First-principles data

Formula & Symmetry & System & lab value & Functional & Remark & Result \\
\hline
orthorhombic NPS(010) surface & P212121 & - & - & r²SCAN+D4 & - & surface energy 0.7 J/m² \\
YbPo & Fm-3m & - & volume = 35.00 Å³/atom (diffraction) & r²SCAN & - & volume 34 Å³ per atom \\
tetragonal Cu2GdO2TbTe2 & P4mm & - & - & r²SCAN & - & hole mass (in the ab plane) 0.38 m_e; hole mass (along c) 2.3 m_e \\
bismite (bismuth sesquioxide) & - & O-site C, at (0.28, 0.2, 0.21) on a 4e lattice site & - & DD-RSH-CAM & further charges may be stable & transition level above valence band (+4/+3) 1.70 eV; transition level below conduction band (+4/+3) 2.19 eV; transition level above valence band (+3/+2) 2.01 eV; transition level below conduction band (+3/+2) 1.88 eV; transition level above valence band (+2/-2) 2.34 eV; transition level below conduction band (+2/-2) 1.55 eV \\
orthorhombic GeSiZr3(221) surface & Cmmm & - & - & r²SCAN & - & surface energy 1.9 J/m² \\
CrReO4 & C2/m & - & - & r²SCAN+U & - & colour CIELAB (L*) 62; colour CIELAB (a*) -1; colour CIELAB (b*) 4; colour CIELAB (C*) 4 \\
monoclinic BiMgO5V & P21/c & - & - & r²SCAN shifted to the HSE06 gap & - & onset of direct absorption at 1 per μm 4.44 eV; theoretical onset above band gap 0.04 eV; onset of direct absorption at 10 per μm 4.48 eV; direct absorption at 589 nm 0.00 per μm; efficiency of an ideal solar cell 0.5 μm thick by direct absorption 0.0 % \\
Mn2CrO6 & P42/mnm & - & - & r²SCAN & - & shear modulus 127 GPa; Young's modulus 328 GPa \\
orthorhombic Cr2Rh3 & Cmcm & - & - & r²SCAN & - & formation energy -0.1 eV per atom \\
Ag3Au8 & - & (100)-oriented slab, parent-cubic {510} orientation, thickness of about 13 Å, with replacement of the outermost gold by mercury & - & HSE06 & - & density of states within about 0.2 eV of the Fermi level 0.211 states/eV per atom \\
triclinic Ca6Co3O12Rh & P-1 & - & - & r²SCAN+U & - & nearest neighbours (Co–O) 1.92 Å; nearest neighbours (Rh–O) 1.94 Å; nearest neighbours (Ca–O) 2.32 Å \\
orthorhombic Ag4Au & Immm & - & - & optB88-vdW & - & formation energy 0.0 eV per atom \\
RuPd16Si15 & Cm & - & - & r²SCAN & - & formation energy -0.5 eV per atom \\
rhombohedral BiFeMg2O6 & R3 & - & - & r²SCAN+U and HSE06 & - & elastic constant (C11) 285 GPa; elastic constant (C12) 116 GPa; elastic constant (C13) 96.9 GPa; elastic constant (C33) 258 GPa; elastic constant (C44) 84.4 GPa; elastic constant (C14) 5.1 GPa \\
monoclinic GeMg2N4Sn & Pc & - & - & PET-OMAD-S (machine-learned potential) & - & formation energy -0.6 eV per atom \\
orthorhombic strontium dihydroxide & Pnma & - & - & r²SCAN & - & field gradient Vzz (Sr) 2.29 ×10²¹ V/m²; field gradient's asymmetry (Sr) 0.25; quadrupole coupling size (Sr) 16.9 MHz; highest NQR line (Sr) 2.80 MHz \\
orthorhombic FeReZr & Amm2 & - & - & r²SCAN & - & net magnetic moment 0.0 μB per atom \\
ZrPd4Pt & Cmmm & - & - & r²SCAN & - & nearest neighbours (Pd–Pd) 2.78 Å; nearest neighbours (Zr–Pd) 2.78 Å; nearest neighbours (Pd–Pt) 2.79 Å \\
tetragonal AlCa2Pt7Si3 & I-4m2 & - & - & r²SCAN & - & plasma frequency 3.24 eV; rms Fermi velocity 5.55 ×10⁵ m/s; resistivity times mean free path 26.6 ×10⁻¹⁶ Ω m²; lowest plasma frequency 1.61 eV; highest plasma frequency 3.80 eV; resistivity times mean free path along best axis 19.4 ×10⁻¹⁶ Ω m² \\
orthorhombic AlAsInP & Pmm2 & - & - & PBEsol & - & mean electron effective mass 0.10 electron masses \\
cubic strontium metagermanate & Pm-3m & - & - & r²SCAN (on a learned potential's structures, which DFT didn't relax again where its forces were small, with any size correction from that potential's own relaxations) & - & migration barrier for interstitial Cu along the easiest path 1.00 eV \\
triclinic C49H26 & P1 & - & - & r²SCAN+rVV10 & - & hole mass (at 5° from c) 3.1 m_e; hole mass (at 13° from the normal to the ac plane) 14 m_e \\
cubic MgRh4Se8 & F-43m & - & - & r²SCAN & - & formation energy -0.6 eV per atom \\
orthorhombic YbZn2 & Imma & - & - & r²SCAN & - & states at the Fermi level per eV per atom of its element (Yb 5d) 0.86; states at the Fermi level per eV per atom of its element (Yb 4f) 1.01; states at the Fermi level per eV per atom of its element (Zn 3d) 0.008 \\
tetragonal Ca2InNSn & P4/mmm & - & - & r²SCAN & - & elastic constant (C11) 132 GPa; elastic constant (C12) 19.3 GPa; elastic constant (C13) 45.7 GPa; elastic constant (C33) 97.4 GPa; elastic constant (C44) 53.9 GPa; elastic constant (C66) 40.6 GPa \\
cinnabar-type mercury(II) selenide & P3221 & Se-on-Hg antisite defect, in the growth environment that most promotes this defect & - & r²SCAN+rVV10 with HSE06 band edges & further charges may be stable & formation energy with Fermi level in mid gap 0.76 eV \\
triclinic AgP2Se6V & P1 & - & - & r²SCAN+rVV10 & - & field gradient Vzz (Ag) -2.49 ×10²¹ V/m²; field gradient's asymmetry (Ag) 0.49; field gradient Vzz (V) -7.23 ×10²¹ V/m²; field gradient's asymmetry (V) 0.64; quadrupole coupling size (V) 9.09 MHz; highest NQR line (V) 1.86 MHz \\
orthorhombic BeGeN2 & Pna21 & - & - & full matrix elements in PBEsol, on HSE06's bands & - & hole mobility from full matrix elements 100 cm²/(V s) \\
monoclinic STe2Zn3 & Cc & - & - & vdW-DF-cx & - & mean electron effective mass 0.11 electron masses \\
triclinic Br2Se2V & P-1 & - & - & r²SCAN+rVV10 & - & largest atomic moment 1.30 μB; magnetisation 0.00 T; lead of parallel spins over the best other order -22.5 meV per magnetic atom \\
monoclinic CdIn4Sb4Se & Cm & - & - & r²SCAN+rVV10 & - & net magnetic moment 0.0 μB per atom \\
orthorhombic AsTeZr & Immm & - & - & r²SCAN+rVV10 & - & density 6.85 g/cm³; energy above competing phases -13 meV/atom; cohesive energy 4.89 eV/atom; states at Fermi level 0.11 per eV per atom \\